DFT results

| formula | symmetry | case | functional | result | experiment |
|---|---|---|---|---|---|
| Mn-Au-Zn compound Mn3AuZn2 | #65 | +0.8% uniaxial strain along [001] | GGA-PBEsol | electronic DOS in a window of about ±0.2 eV centered on the Fermi energy 0.864 states/eV per atom; spin polarization near the Fermi level -54.88 %; maximum local spin moment 3.156 μB; E(ε) − E(0) 0.197 meV atom⁻¹; tension-positive uniaxial stress 0.583 GPa | - |
| Co3Se8 | R-3 | - | r²SCAN | mass density 6.73 g/cc; energy above the convex hull of competing phases 11 meV atom⁻¹; E_coh per atom 3.39 eV atom⁻¹; density of states at the Fermi energy 0.14 per eV per atom | - |
| lanthanum ruthenium phosphide LaRu2P | #63 | - | r²SCAN | calculated band gap E_g 0.0 eV | - |
| ZnGeN2 | R-3m | - | RPBE | hole effective mass (harmonic mean over directions) 0.650 m_e | - |
| Rb2(NO2)Br | #8 | - | r2SCAN+rVV10 | average volume per atom 27 A^3/atom | - |
| Ga2AlP2N | #119 | - | DFT-LDA | polycrystalline transverse sound velocity 3.794 km s⁻¹; Debye temperature from elastic constants 491.8 K | - |
| cubic BAs | F-43m | at 6 GPa | PET-OMat-S (machine-learned potential) | directionally averaged lattice thermal conductivity κ_L at 300 K 1099 W/m·K; lattice thermal conductivity (κ_xx + κ_yy + κ_zz)/3 at 300 K with one isotope per element 1239 W/m·K | BAs (F-43m) at ambient pressure: thermal conductivity 1320 W/(m K) (295 K) |
| Bi2AlS2Cl5 | #2 | - | r2SCAN+D4 | mass density 4.28 g/cc; energy above the convex hull of competing phases 16 meV atom⁻¹ | - |
| nickel nitride Ni4N | #215 | +1% biaxial strain in the (001) plane | PET-MAD-S 1.6 (machine-learned potential) | average volume per atom 10 A^3/atom | - |
| Ga2AlP2Sb | #119 | - | r²SCAN | CBM effective mass 0.14 m_e | - |
| Mg-doped Al5Ga31N36 | - | - | VASP (HSE06 on PBE+U geometries) | trap level above the valence band edge 0.4023 eV; log10 hole capture coefficient -4.58 cm³/s; emission energy 2.83 eV; radiative electron capture rate constant 0.729 10⁻¹³ cm³/s | - |
| Ta3N5 | Cmcm | (001) surface, 15.4 Å film | GGA-PBEsol | valence band maximum below the vacuum level 4.8 eV | Ta3N5 (orthorhombic, Cmcm): surface ionisation energy 6.2 eV (nanostructure, UPS) |
| V2O3(OH) | Pm | - | r²SCAN | max. atomic moment 1.24 μB; magnetic polarization J 0.56 T; Fermi-level spin polarization magnitude 100 %; ferromagnetic stabilization energy relative to the lowest competing magnetic order 64 meV per magnetic atom | - |
| calcium titanium oxide Ca2TiO4 | #26 | - | r2SCAN, of the electrons alone, at long wavelengths | optical refractive index 2.148; optical anisotropy Δn 0.068 | - |
| Cs-Rh-Tl compound Cs3RhTl4 | #123 | - | r²SCAN | magnetic moment 0.0 μB/atom | - |
| Mn2SbI | #166 | - | r2SCAN+rVV10 | max. atomic moment 4.30 μB; magnetic polarization J 0.00 T; ferromagnetic stabilization energy relative to the lowest competing magnetic order -101 meV per magnetic atom | - |
| zinc manganese nitride ZnMnN2 | #1 | - | r²SCAN | magnetic moment 0.0 μB/atom | - |
| YReSi | Pnma | (102) surface | r²SCAN | specific surface energy 1.7 J m-2 | - |
| NaCu2SbS4 | #121 | - | r²SCAN | static dielectric constant κ 11 | - |
| lanthanum magnesium aluminum sulfide La3MgAlS7 | #173 | - | HSE | calculated lowest direct bandgap 3.64 eV; mass density 4.16 g/cc; energy above the convex hull of competing phases -13 meV atom⁻¹ | - |
| Ca-Cd-In compound Ca2CdIn | #225 | - | r2SCAN, from the optical spectrum | Drude plasma frequency 5.40 eV | - |
| calcium iron tantalum oxide Ca2FeTaO6 | #11 | - | r2SCAN+U | mass density 5.84 g/cc; energy above the convex hull of competing phases 16 meV atom⁻¹ | - |
| RbSeBr3 | P21/m | - | r2SCAN+rVV10 | mass density 3.99 g/cc; energy above the convex hull of competing phases 92 meV atom⁻¹; E_coh per atom 2.45 eV atom⁻¹ | - |
| rubidium nickel antimonide Rb2NiSb2 | #63 | - | r²SCAN | mass density 4.57 g/cc; energy above the convex hull of competing phases 29 meV atom⁻¹; E_coh per atom 2.68 eV atom⁻¹ | - |
| LiSrHS | #129 | - | r²SCAN | mass density 3.07 g/cc; energy above the convex hull of competing phases 29 meV atom⁻¹; E_coh per atom 3.60 eV atom⁻¹ | - |
| Na-Au compound NaAu | #63 | - | r²SCAN | magnetic moment 0.0 μB/atom | - |
| Ca3Sn5 | P-62m | - | r²SCAN | magnetic moment 0.0 μB/atom | - |
| HgZnS2 | R3m | - | GGA-PBEsol | elastic stiffness c33 121.3 GPa; elastic stiffness c44 20.63 GPa; Hill-averaged Poisson ratio 0.349; longitudinal sound velocity v_l (polycrystalline) 3.952 km s⁻¹; polycrystalline transverse sound velocity 1.903 km s⁻¹; Debye temperature from elastic constants 226.6 K | - |
| Re3S2Br5 | #146 | - | HSE | calculated lowest direct bandgap 2.88 eV | - |
| lithium mercury phosphide LiHgP | #216 | - | GGA-PBEsol | mass density 7.110 g/cc; mean distance to the closest neighbouring atom 2.625 Å; a 6.063 Å; avg. NN distance at the Hg site (4 neighbors) 2.625 Å | - |
| GaSi2As | #122 | - | r2SCAN+rVV10 | average volume per atom 21 A^3/atom | - |
| Cd2HgS2Se | #156 | - | GLLB-SC | hole effective mass (harmonic mean over directions) 0.197 m_e | - |